1. tetragonal Bi2 Cd1 S4 (I-42d), at 2 GPa: DFT-PBE calculated band gap Eg 1.02 eV
2. tetragonal Co1 Ge1 Hf1 Te2 (P4/nmm): DFT-r2SCAN ΔHf -0.45 eV/atom
3. cubic lithium antimonide: DFT-HSE06 calculated Eg^dir 3.11 eV; vs measured: Li3Sb (Fm-3m): smallest direct gap = 3.1 eV (film, optical)
4. orthorhombic Ga2 Ni1 Y1 (Cmcm): DFT-r2SCAN ΔHf -0.69 eV/atom
5. trigonal Hf2 O1 (P-3m1): DFT-r2SCAN ΔHf -1.89 eV/atom
6. C15 YCo2, no spin: DFT-r2SCAN density 7.84 g/cm^3, E_coh 4.44 eV/atom, electronic DOS g(EF) 0.96 per eV per atom
7. orthorhombic Ba2 K1 Nb3 O10 (Cmcm): DFT-r2SCAN total (electronic + ionic) dielectric constant 135.1
8. hexagonal silver thiocyanate (P6_3mc): HSE06, on the structure from r²SCAN high-frequency dielectric constant (HSE06) 3.15
9. rhombohedral Cl4 Li2 Mg1 (R-3): DFT-r2SCAN density 1.64 g/cm^3, decomposition energy (negative if stable) 51 meV per atom, E_coh 3.50 eV/atom
10. triclinic K22 O21 Si10 (P1): DFT-r2SCAN V/N 20.2 Å³/atom
11. NaWMoO6 (P4mm): DFT-r2SCAN density 5.90 g/cm^3, E_coh 5.77 eV/atom, electronic DOS g(EF) 0.168 per eV per atom
12. o-lithium manganese(III) oxide: r²SCAN+U largest site-resolved magnetic moment 3.27 Bohr magnetons, net magnetization 0.00 T, E(lowest non-FM order) − E(FM) -93 meV per magnetic atom; vs measured: ordered moment = 3.69 μB (for Mn, at 11 K, by neutron diffraction, on a powder)